Experiment gives K5CuAs2 (P63/mmc) a volume of 29.38 Å³/atom (diffraction).
Task: estimate the GAM result for K$_{5}$CuAs$_{2}$ (R$\bar{3}$m, no. 166).
Answer: volume per atom 34.0 Å³/atom

As measured, (NH4)2HPO4 (P21/c) has a density of 1619 kg/m³ (293 K).
Task: estimate the r2SCAN+rVV10 result for phosphammite ((NH$_{4}$)$_{2}$HPO$_{4}$).
Answer: E above hull 0.0 meV/atom, E$_{coh}$ 3.94 eV per atom and ρ 1.70 g cm⁻³

Task: estimate the r2SCAN+rVV10 result for La8Ge3AsTe4 (R-3m).
Answer: stiffness matrix element C$_{11}$ 106 GPa, stiffness matrix element C$_{12}$ 31.2 GPa, stiffness matrix element C$_{13}$ 43.6 GPa, stiffness matrix element C$_{33}$ 91.3 GPa, stiffness matrix element C$_{44}$ 49.2 GPa and stiffness matrix element C$_{14}$ -19.2 GPa

Task: estimate the DFT (r2SCAN) result for ScZnGaSn (Pmmm, no. 47).
Answer: electron occupation of the 4p subshell per gallium atom 2.4, occupied Ga 4p band centre relative to E$_{F}$ -3.56 eV, electron occupation of the 5s subshell per tin atom 1.4, occupied Sn 5s band centre relative to E$_{F}$ -7.92 eV, electron occupation of the 5p subshell per tin atom 3.0 and occupied Sn 5p band centre relative to E$_{F}$ -3.67 eV